First-principles data

Within r2SCAN+rVV10, PbInS<sub>2</sub>Cl [P2<sub>1</sub>/m] is found to have a volume per atom of 26.8 A^3/atom. Within DFT-LDA, Ca2OTe [P4/nmm] is found to have a volume per atom of 21.5 A^3/atom. Within PET-MAD-S 1.6 (machine-learned potential), InAl2As3 [Imm2] is found to have a volume per atom of 24.6 A^3/atom. Within DFT (r2SCAN), Sc<sub>8</sub>As<sub>3</sub>PSe<sub>4</sub> [R-3m] is found to have a volume per atom of 20.3 A^3/atom. Within DFT (r2SCAN), LaMnAsO<sub>6</sub> [P312] is found to have a volume per atom of 12.2 A^3/atom. Within DFT (r2SCAN), the Fe-Rh-Pt compound FeRh<sub>6</sub>Pt [P-6m2] is found to have a volume per atom of 13.8 A^3/atom. Within r2SCAN+rVV10, Sr11InP9 [Iba2] is found to have a volume per atom of 27.1 A^3/atom. Within hybrid DFT (HSE06), barium zinc cadmium antimonide (Ba<sub>3</sub>ZnCdSb<sub>4</sub>) [Cm] is found to have a volume per atom of 34.5 A^3/atom. Within DFT (r2SCAN), NbAsS [Immm] (+1.5% [001] uniaxial strain) is found to have a volume per atom of 17.7 A^3/atom. AgAlGe<sub>2</sub>P<sub>4</sub> [I-42m] was studied in hybrid DFT (HSE06), where its volume per atom equals 20.7 A^3/atom. hcp Co [P6<sub>3</sub>/mmc] (parallel spin alignment) was studied in DFT (r2SCAN), where its volume per atom equals 10.7 A^3/atom. Experimentally, Co (P63/mmc) has a volume of 11.07 Å³/atom (diffraction). Within PET-MAD-S 1.6 (machine-learned potential), BeZn2Te3 [Imm2] is found to have a volume per atom of 26.5 A^3/atom. the Cr-Ir compound Cr<sub>2</sub>Ir [Fd-3m] was studied in hybrid DFT (HSE06), where its volume per atom equals 12.0 A^3/atom. Within DFT (r2SCAN), the Sr-Ag-Zn compound Sr<sub>2</sub>Ag<sub>3</sub>Zn<sub>5</sub> [P-4m2] is found to have a volume per atom of 21.3 A^3/atom. the Cr-Pd-Cu compound CrPd<sub>3</sub>Cu [C2/c] was studied in DFT (r2SCAN), where its volume per atom equals 14.2 A^3/atom. Sc<sub>4</sub>Mo<sub>2</sub>C<sub>3</sub>S<sub>3</sub> [C2/c] was studied in DFT (r2SCAN), where its volume per atom equals 14.1 A^3/atom.